* YLiSiO₄ (P2₁/c, monoclinic): DFT (r2SCAN) (remark: without LO-TO splitting) highest optical phonon frequency at Γ 1003 cm⁻¹
* TaSi5Ge6 (C222): PET-OMat-S (machine-learned potential) (remark: without LO-TO splitting) highest optical phonon frequency at Γ 376 cm⁻¹
* HgCu₂SiSe₄ (I4̄2m, tetragonal), under biaxial strain of -4.5% in the (001) plane, other dimensions fixed: hybrid DFT (HSE06) (remark: without LO-TO splitting) highest optical phonon frequency at Γ 473 cm⁻¹
* n = 2 Ruddlesden–Popper Hf₂Ba₃S₇: r2SCAN+rVV10 (remark: without LO-TO splitting) highest optical phonon frequency at Γ 387 cm⁻¹
* Hf2WPd (P4/mmm): hybrid DFT (HSE06) (remark: without LO-TO splitting) highest optical phonon frequency at Γ 169 cm⁻¹
* Sc₄AsSe₃ (Cmmm, orthorhombic), +3% isotropic strain within the (001) plane: hybrid DFT (HSE06) (remark: without LO-TO splitting) highest optical phonon frequency at Γ 265 cm⁻¹
* VRu₃Ta₂N₆ (P6̄m2, hexagonal): DFT (PBEsol) (remark: without LO-TO splitting) highest optical phonon frequency at Γ 640 cm⁻¹
* BiK₃S₃ (P2₁3, cubic): r2SCAN+rVV10 (remark: without LO-TO splitting) highest optical phonon frequency at Γ 317 cm⁻¹
* GaIn2AlN4 (Cmmm): SevenNet-0 (machine-learned potential) (remark: without LO-TO splitting) highest optical phonon frequency at Γ 623 cm⁻¹
* InPdCuY (F4̄3m, cubic): DFT (PBEsol) (remark: without LO-TO splitting) highest optical phonon frequency at Γ 182 cm⁻¹
* CaMn₃C₄O₁₂ (R32, rhombohedral): r2SCAN+U (remark: has imaginary modes; without LO-TO splitting) highest optical phonon frequency at Γ 1473 cm⁻¹
* BaCrP2O7 (P-1): r2SCAN+U (remark: without LO-TO splitting) highest optical phonon frequency at Γ 1209 cm⁻¹
* SnBiF₅ (C2/c, monoclinic): DFT (r2SCAN) (remark: has imaginary modes; without LO-TO splitting) highest optical phonon frequency at Γ 503 cm⁻¹
* CsLaTl2I6 (R3), on the lattice of RbLaTl2I6: hybrid DFT (HSE06) (remark: without LO-TO splitting) highest optical phonon frequency at Γ 127 cm⁻¹
* ε-FeSi: DFT (r2SCAN) (remark: without LO-TO splitting) highest optical phonon frequency at Γ 489 cm⁻¹ [lab value: highest zone-centre phonon = 454 cm⁻¹ (cubic B20, single crystal, 4 K, far-infrared reflectivity)]
* NiRh₂YB (P4/mmm, tetragonal): DFT (PBEsol) (remark: without LO-TO splitting) highest optical phonon frequency at Γ 547 cm⁻¹